Computed values

## LiI in Fm-3m
GGA-PBEsol results
lattice constant a: 5.901 Å
theoretical density: 4.327 g/cm^3
mean nearest-neighbour (NN) spacing: 2.950 Å
minimum distance from Li to any other atom: 2.950 Å
experiment: a = 6.01 Å (rock salt), density = 4.115 g/cm³ (NaCl structure)

## beta-HgS in F-43m
GGA-PBEsol results
lattice constant a: 5.889 Å
theoretical density: 7.567 g/cm^3
mean nearest-neighbour (NN) spacing: 2.550 Å
mean nearest-neighbour (NN) distance of mercury for a coordination number of 4: 2.550 Å
experiment: a = 5.85 Å (zincblende, 300 K), density = 7800 kg/m³ (metacinnabar)

## Ag6GaBi in Pmm2, -1.5% biaxial strain in the (001) plane
GGA-PBE results
lattice constant a: 3.117 Å
cell parameter along the b axis: 9.495 Å
c-axis length: 5.295 Å
theoretical density: 9.810 g/cm^3
mean nearest-neighbour (NN) spacing: 2.907 Å
shortest center-to-vertex distance in the Ga coordination polyhedron: 2.976 Å

## rock-salt BaS
GGA-PBEsol results
lattice constant a: 6.343 Å
theoretical density: 4.410 g/cm^3
mean nearest-neighbour (NN) spacing: 3.171 Å
shortest center-to-vertex distance in the S coordination polyhedron: 3.171 Å
longest S–neighbour distance in the first coordination sphere: 3.171 Å
experiment: a = 6.37 Å (face-centered cubic), density = 4.25 g/cm³ (cubic, 298 K)

## zinc-blende BeSe in F-43m
GGA-PBEsol results
lattice constant a: 5.123 Å
theoretical density: 4.345 g/cm^3
mean nearest-neighbour (NN) spacing: 2.219 Å
shortest center-to-vertex distance in the Se coordination polyhedron: 2.219 Å
longest Se–neighbour distance in the first coordination sphere: 2.219 Å
experiment: a = 5.139 Å (sphalerite, 298 K), density = 4.315 g/cm³ (sphalerite)

## cubic BAs, biaxially strained by -1.2% in the (111) plane
GGA-PBEsol results
lattice constant a: 4.741 Å
theoretical density: 5.344 g/cm^3
mean nearest-neighbour (NN) spacing: 2.049 Å
shortest center-to-vertex distance in the B coordination polyhedron: 2.049 Å
longest B–neighbour distance in the first coordination sphere: 2.065 Å
strain perpendicular to the (111) plane: 0.303 %
experiment: unstrained BAs (cubic, F-43m): a = 4.777 Å (298 K); unstrained BAs (zincblende, F-43m): density = 5.22 g/cm³ (300 K)

## Zr<sub>3</sub>N<sub>2</sub> in C2/m
r2SCAN meta-GGA results
lattice constant a: 5.654 Å
cell parameter along the b axis: 3.265 Å
c-axis length: 8.113 Å
theoretical density: 6.878 g/cm^3
mean nearest-neighbour (NN) spacing: 2.296 Å
mean nearest-neighbour (NN) distance of zirconium for a coordination number of 3: 2.301 Å

## Nowotny–Juza LiZnP, pressurized to 12 GPa
GGA-PBEsol results
lattice constant a: 5.435 Å
theoretical density: 4.274 g/cm^3
mean nearest-neighbour (NN) spacing: 2.353 Å
shortest center-to-vertex distance in the Zn coordination polyhedron: 2.353 Å
longest Zn–neighbour distance in the first coordination sphere: 2.353 Å
volume change: -12.11 %
experiment: LiZnP (filled zincblende, F-43m) at ambient pressure: a = 5.76 Å

## HfW<sub>3</sub>Al<sub>2</sub>C<sub>2</sub> in P3m1, iron substitutional on aluminum (next to 6 Al and 6 W), 1 of 8 replaced
DFT-LDA results
lattice constant a: 3.026 Å
c-axis length: 13.57 Å
average distance from the dopant site to its 12 nearest neighbors: 2.879 Å
relative change in mean atomic volume: -0.519 %

## Mo in Im-3m
GGA-PBEsol results
lattice constant a: 3.132 Å
theoretical density: 10.38 g/cm^3
mean nearest-neighbour (NN) spacing: 2.712 Å
mean nearest-neighbour (NN) distance of molybdenum for a coordination number of 8: 2.712 Å
experiment: a = 3.15 Å, density = 10.2 g/cm³ (bcc, 298 K)

## IrPtAl<sub>2</sub> in P4/mmm
GGA-PBEsol results
lattice constant a: 2.869 Å
c-axis length: 6.752 Å
theoretical density: 13.19 g/cm^3
mean nearest-neighbour (NN) spacing: 2.615 Å

## TiSnS<sub>4</sub> in Imma, pressurized to 1 GPa
GGA-PBEsol results
lattice constant a: 6.814 Å
cell parameter along the b axis: 7.241 Å
c-axis length: 10.06 Å
theoretical density: 3.946 g/cm^3
mean nearest-neighbour (NN) spacing: 2.449 Å
shortest center-to-vertex distance in the Sn coordination polyhedron: 2.534 Å

## ScInN2 in P-4m2, -1.2% uniaxial strain along [001]
GGA-PBEsol results
lattice constant a: 3.511 Å
c-axis length: 4.777 Å
theoretical density: 5.296 g/cm^3
mean nearest-neighbour (NN) spacing: 2.105 Å
shortest center-to-vertex distance in the N coordination polyhedron: 2.087 Å
longest N–neighbour distance in the first coordination sphere: 2.160 Å

## ordered PbS<sub>0.8</sub>Se<sub>0.2</sub> in I4/mmm
DFT-LDA results
lattice constant a: 4.168 Å
c-axis length: 29.45 Å
theoretical density: 8.068 g/cm^3
mean nearest-neighbour (NN) spacing: 2.921 Å
minimum interatomic distance: 2.904 Å

## LiPt in P-6m2
GGA-PBEsol results
lattice constant a: 2.718 Å
c-axis length: 4.216 Å
theoretical density: 12.44 g/cm^3
mean nearest-neighbour (NN) spacing: 2.628 Å
experiment: a = 2.728, c = 4.226 Å (diffraction)

## TaMoSe<sub>4</sub> in P-3m1, phosphorus substitutional on selenium (site 2 of 4), 1 of 24 replaced
r2SCAN+D3(BJ) results
lattice constant a: 3.377 Å
c-axis length: 25.80 Å
average distance from the dopant site to its 3 nearest neighbors: 2.430 Å
relative change in mean atomic volume: -0.314 %

## ordered Zr<sub>0.5</sub>Ti<sub>0.5</sub>O<sub>2</sub>, slab cut parallel to the (001) plane, ~8 Å slab cut parallel to the {001} planes of the tetragonal parent structure
GGA-PBE results
lattice constant a: 5.519 Å
cell parameter along the b axis: 5.535 Å
mean nearest-neighbour (NN) spacing: 1.933 Å
thickness t measured between outermost atomic centres: 6.198 Å

## KO<sub>3</sub>Br in R3m
r2SCAN meta-GGA results
lattice constant a: 5.954 Å
theoretical density: 3.304 g/cm^3
mean nearest-neighbour (NN) spacing: 1.915 Å
shortest center-to-vertex distance in the K coordination polyhedron: 2.880 Å
longest K–neighbour distance in the first coordination sphere: 3.040 Å
experiment: a = 6.015, c = 8.142 Å (KBrO3 type), density = 3.27 g/cm³ (291 K)

## InGaAlP<sub>3</sub> in Imm2, silicon substitutional on phosphorus (next to 2 Al and 2 In), 1 of 15 replaced
GGA-PBEsol results
lattice constant a: 3.914 Å
cell parameter along the b axis: 3.969 Å
average distance from the dopant site to its 4 nearest neighbors: 2.477 Å
relative change in mean atomic volume: 0.548 %

## B2 RhAl in Pm-3m
GGA-PBEsol results
lattice constant a: 2.973 Å
theoretical density: 8.210 g/cm^3
mean nearest-neighbour (NN) spacing: 2.574 Å
mean nearest-neighbour (NN) distance of rhodium for a coordination number of 8: 2.574 Å
experiment: a = 2.99 Å (CsCl type), density = 8.1 g/cm³ (X-ray)

## fluorite-type PtAl<sub>2</sub>, pressurized to 1.5 GPa
GGA-PBEsol results
lattice constant a: 5.876 Å
theoretical density: 8.153 g/cm^3
mean nearest-neighbour (NN) spacing: 2.544 Å
shortest center-to-vertex distance in the Pt coordination polyhedron: 2.544 Å
longest Pt–neighbour distance in the first coordination sphere: 2.544 Å
volume change: -1.052 %
experiment: PtAl2 (cF12, Fm-3m) at ambient pressure: a = 5.92 Å; PtAl2 (Fm-3m) at ambient pressure: density = 7.963 g/cm³ (X-ray)

## CaMgF<sub>4</sub> in P4/mmm, bismuth substitutional on calcium, 1 of 4 replaced
GGA-PBE results
lattice constant a: 3.712 Å
c-axis length: 5.519 Å
average distance from the dopant site to its 8 nearest neighbors: 2.492 Å
relative change in mean atomic volume: 4.098 %

## chalcopyrite NaPN<sub>2</sub> in I-42d, biaxially strained by +1.5% in the (001) plane
GGA-PBEsol results
lattice constant a: 5.049 Å
c-axis length: 6.895 Å
theoretical density: 3.098 g/cm^3
mean nearest-neighbour (NN) spacing: 1.848 Å
shortest center-to-vertex distance in the P coordination polyhedron: 1.652 Å
longest P–neighbour distance in the first coordination sphere: 1.652 Å
experiment: unstrained NaPN2 (I-42d): a = 4.972, c = 6.976 Å (quoted from Landskron et al.)

## HfZrO4 in I-4m2
GGA-PBEsol results
lattice constant a: 3.980 Å
c-axis length: 10.57 Å
theoretical density: 6.617 g/cm^3
mean nearest-neighbour (NN) spacing: 2.055 Å
minimum distance from Zr to any other atom: 2.059 Å